Computed values

## MnZrSnO6 in P42nm, tetragonal
r²SCAN+U results
dE_g/dP: 34.0 meV/GPa
calculated ∂E_g/∂(ln V): -7.25 eV
calculated a_V (lowest direct gap): -7.25 eV
logarithmic derivative of the magnetic moment with respect to volume: 0.59
bulk modulus: 213 GPa

## ordered InAs0.5P0.5 in I-42d, tetragonal
r²SCAN+rVV10 results
dE_g/dP: 87.2 meV/GPa
calculated ∂E_g/∂(ln V): -5.70 eV
calculated a_V (lowest direct gap): -5.70 eV
bulk modulus: 65.3 GPa

## AlPO4 in P21, monoclinic
DFT-r2SCAN results
dE_g/dP: 130 meV/GPa
calculated ∂E_g/∂(ln V): -2.02 eV
calculated a_V (lowest direct gap): -1.69 eV
bulk modulus: 15.5 GPa
lab value: AlPO4 (α-quartz type, P3121): bulk modulus 29.3 GPa (298 K, adiabatic, Hill average from single-crystal constants, ultrasonic pulse)

## CaY2PdO6 in P21/c, monoclinic
DFT-r2SCAN results
dE_g/dP: 18.0 meV/GPa
calculated ∂E_g/∂(ln V): -2.53 eV
calculated a_V (lowest direct gap): -2.07 eV
bulk modulus: 141 GPa

## Li2SrCeF8 in I-4, tetragonal
DFT-r2SCAN results
dE_g/dP: 36.8 meV/GPa
calculated ∂E_g/∂(ln V): -2.50 eV
calculated a_V (lowest direct gap): -2.50 eV
bulk modulus: 68.0 GPa

## PdSeO3 in Pnma, orthorhombic
DFT-r2SCAN results
dE_g/dP: 3.5 meV/GPa
calculated ∂E_g/∂(ln V): -0.10 eV
calculated a_V (lowest direct gap): -2.05 eV
bulk modulus: 29.7 GPa

## BaErCuS3 in Cmcm
DFT-r2SCAN results
remark: 4f levels left out
dE_g/dP: -15.0 meV/GPa
calculated ∂E_g/∂(ln V): 0.91 eV
calculated a_V (lowest direct gap): 0.08 eV
bulk modulus: 60.3 GPa

## NaFe(SeO3)2 in Pnma, orthorhombic
r²SCAN+U results
dE_g/dP: 21.3 meV/GPa
calculated ∂E_g/∂(ln V): -1.13 eV
calculated a_V (lowest direct gap): -0.99 eV
logarithmic derivative of the magnetic moment with respect to volume: 0.01
bulk modulus: 53.0 GPa

## LiClO2 in P42/ncm, tetragonal
r²SCAN+rVV10 results
dE_g/dP: -21.6 meV/GPa
calculated ∂E_g/∂(ln V): 0.50 eV
calculated a_V (lowest direct gap): 0.50 eV
bulk modulus: 23.2 GPa

## CoPd2O6 in P-31m
r²SCAN+U+rVV10 results
dE_g/dP: -39.6 meV/GPa
calculated ∂E_g/∂(ln V): 1.83 eV
calculated a_V (lowest direct gap): 1.89 eV
logarithmic derivative of the magnetic moment with respect to volume: 0.44
bulk modulus: 46.3 GPa

## BaCr2O7 in C2/c, monoclinic
DFT-r2SCAN results
dE_g/dP: 16.9 meV/GPa
calculated ∂E_g/∂(ln V): -0.47 eV
calculated a_V (lowest direct gap): -0.49 eV
bulk modulus: 27.6 GPa

## Ba3FeGe5O14 in C2, monoclinic
r²SCAN+U results
dE_g/dP: -8.8 meV/GPa
calculated ∂E_g/∂(ln V): 0.75 eV
calculated a_V (lowest direct gap): 0.96 eV
logarithmic derivative of the magnetic moment with respect to volume: 0.00
bulk modulus: 84.9 GPa

## BaLaCuSe2S in Cmcm, orthorhombic
r²SCAN+rVV10 results
dE_g/dP: -30.7 meV/GPa
calculated ∂E_g/∂(ln V): 1.59 eV
calculated a_V (lowest direct gap): 0.25 eV
bulk modulus: 51.7 GPa

## CuNbO3 in R-3, rhombohedral
DFT-r2SCAN results
dE_g/dP: -8.9 meV/GPa
calculated ∂E_g/∂(ln V): 0.96 eV
calculated a_V (lowest direct gap): 0.95 eV
bulk modulus: 108 GPa

## NdHo3S6 in P21/m, monoclinic
DFT-r2SCAN results
remark: 4f levels left out
dE_g/dP: -37.2 meV/GPa
calculated ∂E_g/∂(ln V): 2.92 eV
calculated a_V (lowest direct gap): 2.92 eV
bulk modulus: 78.5 GPa

## KCr(SO4)2 in P-3, trigonal
r²SCAN+U results
dE_g/dP: 30.1 meV/GPa
calculated ∂E_g/∂(ln V): -0.81 eV
calculated a_V (lowest direct gap): -0.86 eV
logarithmic derivative of the magnetic moment with respect to volume: 0.01
bulk modulus: 26.8 GPa

## hexagonal K3Sb
r²SCAN+rVV10 results
dE_g/dP: 112 meV/GPa
calculated ∂E_g/∂(ln V): -1.56 eV
calculated a_V (lowest direct gap): -1.72 eV
bulk modulus: 13.9 GPa

## RbMgPO4·6H2O in Pmn21
r²SCAN+rVV10 results
dE_g/dP: 150 meV/GPa
calculated ∂E_g/∂(ln V): -6.69 eV
calculated a_V (lowest direct gap): -7.58 eV
bulk modulus: 44.7 GPa

## CaMgSc4O8 in R3m, rhombohedral
DFT-r2SCAN results
dE_g/dP: 1.2 meV/GPa
calculated ∂E_g/∂(ln V): -0.18 eV
calculated a_V (lowest direct gap): -0.18 eV
bulk modulus: 148 GPa

## Mg2As2O7·2H2O in P21/c, monoclinic
DFT-r2SCAN results
dE_g/dP: 45.7 meV/GPa
calculated ∂E_g/∂(ln V): -2.67 eV
calculated a_V (lowest direct gap): -2.39 eV
bulk modulus: 58.5 GPa

## CsRb5Bi2 in P3m1
r²SCAN+rVV10 results
dE_g/dP: 70.0 meV/GPa
calculated ∂E_g/∂(ln V): -0.74 eV
calculated a_V (lowest direct gap): -1.15 eV
bulk modulus: 10.6 GPa

## elpasolite-type (NH4)2NaFeF6
r²SCAN+U results
dE_g/dP: -11.2 meV/GPa
calculated ∂E_g/∂(ln V): 0.49 eV
calculated a_V (lowest direct gap): 0.49 eV
logarithmic derivative of the magnetic moment with respect to volume: 0.00
bulk modulus: 43.6 GPa

## C8H6N3NaO2 in C2/c, monoclinic
r²SCAN+rVV10 results
dE_g/dP: -96.0 meV/GPa
calculated ∂E_g/∂(ln V): 1.63 eV
calculated a_V (lowest direct gap): 1.41 eV
bulk modulus: 16.9 GPa

## GaCrSbO6 in P42nm, tetragonal
r²SCAN+U results
dE_g/dP: 16.0 meV/GPa
calculated ∂E_g/∂(ln V): -3.66 eV
calculated a_V (lowest direct gap): -1.84 eV
logarithmic derivative of the magnetic moment with respect to volume: 0.51
bulk modulus: 229 GPa

## Sr3PbNiO6 in R-3c, rhombohedral
r²SCAN+U results
dE_g/dP: 9.5 meV/GPa
calculated ∂E_g/∂(ln V): -1.05 eV
calculated a_V (lowest direct gap): -1.29 eV
logarithmic derivative of the magnetic moment with respect to volume: 0.00
bulk modulus: 110 GPa

## mullite-type Bi2Ga4O9
DFT-r2SCAN results
dE_g/dP: -16.6 meV/GPa
calculated ∂E_g/∂(ln V): 1.70 eV
calculated a_V (lowest direct gap): 2.41 eV
bulk modulus: 103 GPa
lab value: bulk modulus 102 GPa (synchrotron powder XRD in diamond anvil cell)

## SrSnB2S6 in R-3, rhombohedral
DFT-r2SCAN results
dE_g/dP: 28.2 meV/GPa
calculated ∂E_g/∂(ln V): -1.38 eV
calculated a_V (lowest direct gap): -2.76 eV
bulk modulus: 49.0 GPa

## KZnAs in P63/mmc, hexagonal
r²SCAN+rVV10 results
dE_g/dP: 110 meV/GPa
calculated ∂E_g/∂(ln V): -3.67 eV
calculated a_V (lowest direct gap): -3.67 eV
bulk modulus: 33.3 GPa

## TlH3As4O12 in P1
DFT-r2SCAN results
dE_g/dP: -166 meV/GPa
calculated ∂E_g/∂(ln V): 4.17 eV
calculated a_V (lowest direct gap): 4.09 eV
bulk modulus: 25.0 GPa

## V5O12 in C2, monoclinic
r²SCAN+U results
dE_g/dP: 1.6 meV/GPa
calculated ∂E_g/∂(ln V): -0.15 eV
calculated a_V (lowest direct gap): -0.17 eV
logarithmic derivative of the magnetic moment with respect to volume: 1.15
bulk modulus: 89.6 GPa

## CaInNbO5 in C2/c, monoclinic
DFT-r2SCAN results
dE_g/dP: 27.9 meV/GPa
calculated ∂E_g/∂(ln V): -3.64 eV
calculated a_V (lowest direct gap): -3.68 eV
bulk modulus: 131 GPa

## CsTi3O(PO4)(P2O7)2 in Cm, monoclinic
DFT-r2SCAN results
dE_g/dP: 59.0 meV/GPa
calculated ∂E_g/∂(ln V): -5.48 eV
calculated a_V (lowest direct gap): -5.41 eV
bulk modulus: 92.9 GPa